Compound  Space group  System  lab value  Theory  Result
Sr2MgAu4Al3  P-4m2, no. 115  -  -  r2SCAN meta-GGA  energy above the convex hull 12 meV/atom; cohesive energy Ec 3.66 eV/atom; density of states at the Fermi energy 0.54 per eV per atom; bare Sommerfeld coefficient 12.7 mJ/(mol K²); ρ_calc 8.11 g/cm^3; formation energy with SOC -0.704 eV/atom
Ti2MoAl  P4/mmm  -  -  PBEsol+DMFT  electronic heat capacity coefficient 6.820 mJ/(mol K²)
La3Pd3Te4  I-43d, no. 220  -  -  r2SCAN+rVV10  energy above the convex hull 5 meV/atom; cohesive energy Ec 5.00 eV/atom; density of states at the Fermi energy 0.74 per eV per atom; bare Sommerfeld coefficient 17.4 mJ/(mol K²); ρ_calc 8.19 g/cm^3; formation energy with SOC -1.386 eV/atom
ZrIrCu  Cmcm  -  -  r2SCAN meta-GGA  energy above the convex hull 0.0 meV/atom; cohesive energy Ec 6.22 eV/atom; density of states at the Fermi energy 0.59 per eV per atom; bare Sommerfeld coefficient 4.14 mJ/(mol K²); ρ_calc 11.75 g/cm^3; formation energy with SOC -0.644 eV/atom
Ni3Cu7(010) slab  C2/m, no. 12  3.5 Å film  -  PBEsol+DMFT  electronic heat capacity coefficient 32.39 mJ/(mol K²)
Hf2CrIn  Cmmm, no. 65  -  -  PBEsol+DMFT  electronic heat capacity coefficient 7.664 mJ/(mol K²)
RbLuS2  R-3m  -  -  r2SCAN+rVV10  vibrational entropy S_vib at T = 50 K 18.4 J/(mol K); vibrational entropy S_vib at T = 100 K 51.6 J/(mol K); vibrational entropy S_vib at T = 200 K 105.2 J/(mol K); vibrational entropy S_vib at T = 298 K 141.6 J/(mol K); vibrational entropy S_vib at T = 600 K 208.8 J/(mol K); vibrational entropy S_vib at T = 1000 K 259.2 J/(mol K)
Ta3WMo  C2/m, no. 12  -  -  r2SCAN meta-GGA  energy above the convex hull 0.0 meV/atom; cohesive energy Ec 7.63 eV/atom; density of states at the Fermi energy 0.76 per eV per atom; bare Sommerfeld coefficient 8.90 mJ/(mol K²); ρ_calc 16.07 g/cm^3; formation energy with SOC -0.141 eV/atom
BiTeO4  C2, no. 5  -  -  r2SCAN meta-GGA  vibrational entropy S_vib at T = 50 K 15.6 J/(mol K); vibrational entropy S_vib at T = 100 K 43.8 J/(mol K); vibrational entropy S_vib at T = 200 K 96.0 J/(mol K); vibrational entropy S_vib at T = 298 K 139.2 J/(mol K); vibrational entropy S_vib at T = 600 K 230.4 J/(mol K); vibrational entropy S_vib at T = 1000 K 303.6 J/(mol K)
Ag2WS4  P-42m, no. 111  -  -  r2SCAN+rVV10  vibrational entropy S_vib at T = 50 K 48.3 J/(mol K); vibrational entropy S_vib at T = 100 K 102.2 J/(mol K); vibrational entropy S_vib at T = 200 K 186.9 J/(mol K); vibrational entropy S_vib at T = 298 K 247.1 J/(mol K); vibrational entropy S_vib at T = 600 K 362.6 J/(mol K); vibrational entropy S_vib at T = 1000 K 450.1 J/(mol K)
Hf3Ti3CuTe2  P-62m, no. 189  -  -  PBEsol+DMFT  electronic heat capacity coefficient 14.049 mJ/(mol K²)
NH4AgCl3  P-4m2, no. 115  -  -  r2SCAN meta-GGA  energy above the convex hull 0.0 meV/atom; cohesive energy Ec 2.97 eV/atom; density of states at the Fermi energy 0.13 per eV per atom; bare Sommerfeld coefficient 2.88 mJ/(mol K²); ρ_calc 2.96 g/cm^3
YNiAs  P6_3mc, no. 186  on the lattice of YPdAs  -  PBEsol+DMFT  electronic heat capacity coefficient 1.683 mJ/(mol K²)
Mn3Ru4Ga  Pmmm, no. 47  -  -  r2SCAN meta-GGA  energy above the convex hull 26 meV/atom; cohesive energy Ec 4.92 eV/atom; density of states at the Fermi energy 0.57 per eV per atom; bare Sommerfeld coefficient 10.72 mJ/(mol K²); ρ_calc 9.91 g/cm^3
alpha-TiPt  -  -  -  PBEsol+DMFT  electronic heat capacity coefficient 5.690 mJ/(mol K²)
IrCo4Ag  P3m1, no. 156  -  -  PBEsol+DMFT  electronic heat capacity coefficient 86.94 mJ/(mol K²)
MoVC2  P-3m1, no. 164  -  -  PBEsol+DMFT  electronic heat capacity coefficient 9.412 mJ/(mol K²)
BaAg2NbS4  I222  -  -  PBEsol+DMFT  electronic heat capacity coefficient 28.408 mJ/(mol K²)
Ca2NiCu3  P6_3/mmc, no. 194  -  -  r2SCAN meta-GGA  energy above the convex hull 36 meV/atom; cohesive energy Ec 3.49 eV/atom; density of states at the Fermi energy 0.52 per eV per atom; bare Sommerfeld coefficient 7.38 mJ/(mol K²); ρ_calc 5.51 g/cm^3
Ti2Ge  I4/mcm, no. 140  -  -  r2SCAN meta-GGA  energy above the convex hull 60 meV/atom; cohesive energy Ec 5.03 eV/atom; density of states at the Fermi energy 0.43 per eV per atom; bare Sommerfeld coefficient 3.06 mJ/(mol K²); ρ_calc 5.77 g/cm^3
FeGe  Pm-3m  -  FeGe (P213): Sommerfeld coefficient = 10.6 mJ/(mol K²) (at low temperatures, from the heat capacity, on single crystals)  PBEsol+DMFT  electronic heat capacity coefficient 1.176 mJ/(mol K²)
TiV2AuN  P4/mmm, no. 123  -  -  r2SCAN meta-GGA  energy above the convex hull 0.0 meV/atom; cohesive energy Ec 5.37 eV/atom; density of states at the Fermi energy 0.37 per eV per atom; bare Sommerfeld coefficient 4.35 mJ/(mol K²); ρ_calc 9.10 g/cm^3; formation energy with SOC -0.942 eV/atom
MnCoGe  Pnma  -  -  r2SCAN meta-GGA  energy above the convex hull 21 meV/atom; cohesive energy Ec 4.17 eV/atom; density of states at the Fermi energy 0.16 per eV per atom; bare Sommerfeld coefficient 1.14 mJ/(mol K²); ρ_calc 7.96 g/cm^3
VTaCSe2  P3m1, no. 156  -  -  PBEsol+DMFT  electronic heat capacity coefficient 2.810 mJ/(mol K²)